{"formula": "HfTi2Sb", "sg": "I-4", "xc": "r²SCAN", "root mean square Fermi velocity [10⁵ m/s]": 1.40}
{"formula": "rock-salt YS", "xc": "DFT-LDA", "N(E) within ~0.2 eV of E_F [states/eV per atom]": 0.426, "mean carrier speed at the Fermi energy [10⁵ m/s]": 9.230, "VRH shear modulus G [GPa]": 52.84, "Young's modulus E in the Hill approximation [GPa]": 136.9, "elastic constant C11 [GPa]": 281.3, "elastic constant C12 [GPa]": 26.34, "measured": "shear modulus 48.88 GPa (NaCl type, polycrystal), Young's modulus 125.5 GPa (single crystal, isotropic average of ultrasonic single-crystal elastic constants), C11 250 GPa, C12 20 GPa"}